Ge1 Mn5 Ru6 (Cmmm)
functional: r2SCAN+SOC
spin magnetisation: 1.11 T

As1 Cr1 O6 Sr1 (P312)
functional: r2SCAN+SOC
spin magnetisation: 0.10 T

Fe2 Sc1 (Fd-3m)
functional: r2SCAN+SOC
spin magnetisation: 0.90 T
experiment: Fe2 Sc1 (P63/mmc): net moment = 0.967 μB/atom (at 4.2 K, by magnetometry)

Fe4 Mn1 Pd15 (P4/mmm)
functional: r2SCAN+SOC
spin magnetisation: 0.92 T